Simulation summary

Crystal  Symmetry  Theory  Remark  Result  measured
chalcopyrite copper gallium disulfide (CuGaS2)  I-42d  DFT (r2SCAN)  -  directionally averaged linear coefficient of thermal expansion (CTE) at 300 K 8.775 10⁻⁶/K; macroscopic Grüneisen parameter at 300 K 1.127; Cp at 300 K 90.36 J/(mol K); entropy at 298.15 K 117.48 J/(mol K)  linear thermal expansion coefficient 7.7 10⁻⁶/K, heat capacity 89.2 J/(mol K) (single crystal)
half-Heusler MgPtSb  -  DFT-PBEsol  -  directionally averaged linear coefficient of thermal expansion (CTE) at 300 K 11.43 10⁻⁶/K; macroscopic Grüneisen parameter at 300 K 1.825; Cp at 300 K 73.14 J/(mol K); entropy at 298.15 K 108.84 J/(mol K)  -
PdAlSn  F-43m  DFT-PBEsol  -  directionally averaged linear coefficient of thermal expansion (CTE) at 300 K 11.76 10⁻⁶/K; macroscopic Grüneisen parameter at 300 K 1.812; Cp at 300 K 72.75 J/(mol K); entropy at 298.15 K 103.74 J/(mol K)  -
MgBe3P2N6  P1  PET-OMAD-S (machine-learned potential)  -  directionally averaged linear coefficient of thermal expansion (CTE) at 300 K 4.599 10⁻⁶/K; macroscopic Grüneisen parameter at 300 K 1.042; Cp at 300 K 164.0 J/(mol K); entropy at 298.15 K 101.59 J/(mol K)  -
tetragonal Cu2AgVTe4 (copper silver vanadium telluride)  P-42m  DFT-PBEsol  -  directionally averaged linear coefficient of thermal expansion (CTE) at 300 K 11.07 10⁻⁶/K; macroscopic Grüneisen parameter at 300 K 0.658; Cp at 300 K 191.52 J/(mol K); entropy at 298.15 K 317.44 J/(mol K)  -
tetragonal InGa2Al2As5 (indium gallium aluminum arsenide)  I-4m2  DFT (r2SCAN)  -  directionally averaged linear coefficient of thermal expansion (CTE) at 300 K 4.754 10⁻⁶/K; macroscopic Grüneisen parameter at 300 K 0.635; Cp at 300 K 228.9 J/(mol K); entropy at 298.15 K 318.7 J/(mol K)  -
zinc-blende magnesium selenide (MgSe)  -  PET-OMAD-S (machine-learned potential)  -  directionally averaged linear coefficient of thermal expansion (CTE) at 300 K 5.568 10⁻⁶/K; macroscopic Grüneisen parameter at 300 K 0.505; Cp at 300 K 46.30 J/(mol K); entropy at 298.15 K 69.48 J/(mol K)  MgSe (phase not stated): standard entropy 62.8 J/(mol K) (298 K); MgSe (rock salt, Fm-3m): heat capacity 47.98 J/(mol K) (298 K)
tetragonal YBiV2O8 (yttrium bismuth vanadium oxide)  I-4m2  PET-OMAD-S (machine-learned potential)  -  directionally averaged linear coefficient of thermal expansion (CTE) at 300 K 5.472 10⁻⁶/K; basal-plane linear expansion coefficient α⊥ at 300 K 3.561 10⁻⁶/K; αc at 300 K 9.293 10⁻⁶/K; macroscopic Grüneisen parameter at 300 K 0.864; Cp at 300 K 230.2 J/(mol K); entropy at 298.15 K 260.4 J/(mol K)  -
rock-salt calcium telluride (CaTe)  -  DFT-PBEsol  -  directionally averaged linear coefficient of thermal expansion (CTE) at 300 K 15.57 10⁻⁶/K; macroscopic Grüneisen parameter at 300 K 1.477; Cp at 300 K 49.22 J/(mol K); entropy at 298.15 K 80.78 J/(mol K)  standard entropy 77 J/(mol K) (cubic)
monoclinic AlGa3O6 (aluminum gallium oxide)  Cm  PET-OMAD-S (machine-learned potential)  -  directionally averaged linear coefficient of thermal expansion (CTE) at 300 K 6.759 10⁻⁶/K; macroscopic Grüneisen parameter at 300 K 1.176; Cp at 300 K 182.5 J/(mol K); entropy at 298.15 K 166.4 J/(mol K)  -
cubic hafnium monosilicide (HfSi)  Fm-3m  DFT-PBEsol  -  directionally averaged linear coefficient of thermal expansion (CTE) at 300 K 7.028 10⁻⁶/K; macroscopic Grüneisen parameter at 300 K 1.349; Cp at 300 K 45.10 J/(mol K); entropy at 298.15 K 58.30 J/(mol K)  -
SrCaMo2O8  I-4  DFT (r2SCAN)  -  directionally averaged linear coefficient of thermal expansion (CTE) at 300 K 12.04 10⁻⁶/K; macroscopic Grüneisen parameter at 300 K 1.249; Cp at 300 K 229.9 J/(mol K); entropy at 298.15 K 253.1 J/(mol K)  -
scheelite calcium tungsten oxide (CaWO4)  -  DFT-PBEsol  -  directionally averaged linear coefficient of thermal expansion (CTE) at 300 K 10.64 10⁻⁶/K; macroscopic Grüneisen parameter at 300 K 1.060; Cp at 300 K 114.60 J/(mol K); entropy at 298.15 K 129.90 J/(mol K)  linear thermal expansion coefficient 14.1 10⁻⁶/K (scheelite, polycrystal, 298 to 1123 K, dilatometry), Grüneisen parameter 1.13 (tetragonal, 295 K, Hill average of measured adiabatic single-crystal elastic constants), heat capacity 114.1 J/(mol K) (single crystal, 298.15 K, adiabatic calorimetry), standard entropy 126.4 J/(mol K) (298.15 K, evaluated compilation)
B2 PdCu  Pm-3m  DFT (r2SCAN)  -  directionally averaged linear coefficient of thermal expansion (CTE) at 300 K 12.95 10⁻⁶/K; macroscopic Grüneisen parameter at 300 K 2.247; Cp at 300 K 49.50 J/(mol K); entropy at 298.15 K 70.48 J/(mol K)  -
orthorhombic ScAlB4 (scandium aluminum boride)  Pmmm  DFT-PBEsol  -  directionally averaged linear coefficient of thermal expansion (CTE) at 300 K 7.305 10⁻⁶/K; macroscopic Grüneisen parameter at 300 K 1.495; Cp at 300 K 96.30 J/(mol K); entropy at 298.15 K 68.70 J/(mol K)  -
monoclinic GaAlSe3 (gallium aluminum selenide)  Cc  DFT-PBEsol  -  directionally averaged linear coefficient of thermal expansion (CTE) at 300 K 9.942 10⁻⁶/K; macroscopic Grüneisen parameter at 300 K 0.590; Cp at 300 K 115.90 J/(mol K); entropy at 298.15 K 173.80 J/(mol K)  -
SiGeC2  P-4m2  DFT (r2SCAN)  -  directionally averaged linear coefficient of thermal expansion (CTE) at 300 K 2.842 10⁻⁶/K; macroscopic Grüneisen parameter at 300 K 0.802; Cp at 300 K 59.40 J/(mol K); entropy at 298.15 K 43.92 J/(mol K)  -
half-Heusler ScPtBi  -  PET-OMAD-S (machine-learned potential)  -  directionally averaged linear coefficient of thermal expansion (CTE) at 300 K 10.44 10⁻⁶/K; macroscopic Grüneisen parameter at 300 K 1.835; Cp at 300 K 72.99 J/(mol K); entropy at 298.15 K 115.38 J/(mol K)  -
tetragonal Pt4SeS3  I-42m  DFT-PBEsol  -  directionally averaged linear coefficient of thermal expansion (CTE) at 300 K 3.281 10⁻⁶/K; macroscopic Grüneisen parameter at 300 K 0.662; Cp at 300 K 176.88 J/(mol K); entropy at 298.15 K 240.40 J/(mol K)  -
NiSc  Pm-3m  DFT (r2SCAN)  -  directionally averaged linear coefficient of thermal expansion (CTE) at 300 K 11.91 10⁻⁶/K; macroscopic Grüneisen parameter at 300 K 1.636; Cp at 300 K 48.90 J/(mol K); entropy at 298.15 K 68.16 J/(mol K)  -
IrF3  R-3c  DFT-PBEsol  -  directionally averaged linear coefficient of thermal expansion (CTE) at 300 K 10.75 10⁻⁶/K; macroscopic Grüneisen parameter at 300 K 0.745; Cp at 300 K 80.28 J/(mol K); entropy at 298.15 K 87.72 J/(mol K)  -
cubic diamond (carbon) (C)  -  DFT-PBEsol  -  directionally averaged linear coefficient of thermal expansion (CTE) at 300 K 1.033 10⁻⁶/K; macroscopic Grüneisen parameter at 300 K 0.753; Cp at 300 K 6.296 J/(mol K); entropy at 298.15 K 2.351 J/(mol K)  linear thermal expansion coefficient 1 10⁻⁶/K (diamond, below 500 C), Grüneisen parameter 1.1 (diamond, 293 K, from expansion), heat capacity 6.113 J/(mol K) (diamond, 298 K), standard entropy 2.4 J/(mol K) (298.15 K, evaluated table of thermochemical data)
Y4CuIr3  Im-3m  DFT-PBEsol  -  directionally averaged linear coefficient of thermal expansion (CTE) at 300 K 9.425 10⁻⁶/K; macroscopic Grüneisen parameter at 300 K 1.717; Cp at 300 K 198.64 J/(mol K); entropy at 298.15 K 324.48 J/(mol K)  -
fluorite-type platinum dialuminide (PtAl2)  -  DFT (r2SCAN)  -  directionally averaged linear coefficient of thermal expansion (CTE) at 300 K 7.965 10⁻⁶/K; macroscopic Grüneisen parameter at 300 K 1.544; Cp at 300 K 69.54 J/(mol K); entropy at 298.15 K 87.06 J/(mol K)  -
Ag2HgSiTe4  I-42m  DFT-PBEsol  -  directionally averaged linear coefficient of thermal expansion (CTE) at 300 K 5.431 10⁻⁶/K; macroscopic Grüneisen parameter at 300 K 0.608; Cp at 300 K 192.08 J/(mol K); entropy at 298.15 K 368.88 J/(mol K)  -
B2 iron monosilicide (FeSi)  -  DFT (r2SCAN)  -  directionally averaged linear coefficient of thermal expansion (CTE) at 300 K 8.413 10⁻⁶/K; macroscopic Grüneisen parameter at 300 K 2.009; Cp at 300 K 42.14 J/(mol K); entropy at 298.15 K 36.80 J/(mol K)  FeSi (P213): linear thermal expansion coefficient 13 10⁻⁶/K (298 K), heat capacity 11.4 cal/(mol K) (298 K), standard entropy 11 cal/(mol K) (298 K)
cubic MnFe3 intermetallic  Pm-3m  DFT (r2SCAN)  doubtful  directionally averaged linear coefficient of thermal expansion (CTE) at 300 K 9.407 10⁻⁶/K; macroscopic Grüneisen parameter at 300 K 2.252; Cp at 300 K 97.64 J/(mol K); entropy at 298.15 K 109.40 J/(mol K)  -
CuAu-ordered copper indium sulfide (CuInS2)  P-4m2  DFT (r2SCAN)  -  directionally averaged linear coefficient of thermal expansion (CTE) at 300 K 8.197 10⁻⁶/K; macroscopic Grüneisen parameter at 300 K 1.022; Cp at 300 K 92.28 J/(mol K); entropy at 298.15 K 133.16 J/(mol K)  -
MgGeAs2  I-42d  DFT-PBEsol  -  directionally averaged linear coefficient of thermal expansion (CTE) at 300 K 3.601 10⁻⁶/K; macroscopic Grüneisen parameter at 300 K 0.395; Cp at 300 K 92.40 J/(mol K); entropy at 298.15 K 133.36 J/(mol K)  -
tetragonal SrMg5N2Sb2  I4/mmm  DFT-PBEsol  -  directionally averaged linear coefficient of thermal expansion (CTE) at 300 K 14.80 10⁻⁶/K; macroscopic Grüneisen parameter at 300 K 1.643; Cp at 300 K 227.1 J/(mol K); entropy at 298.15 K 280.4 J/(mol K)  -
orthorhombic Ti3GeO8  C222  DFT-PBEsol  -  directionally averaged linear coefficient of thermal expansion (CTE) at 300 K 4.020 10⁻⁶/K; macroscopic Grüneisen parameter at 300 K 0.825; Cp at 300 K 220.8 J/(mol K); entropy at 298.15 K 195.2 J/(mol K)  -
tetragonal Cu2PdSn intermetallic  P4/mmm  PET-OMAD-S (machine-learned potential)  -  directionally averaged linear coefficient of thermal expansion (CTE) at 300 K 20.26 10⁻⁶/K; macroscopic Grüneisen parameter at 300 K 2.873; Cp at 300 K 101.64 J/(mol K); entropy at 298.15 K 161.04 J/(mol K)  -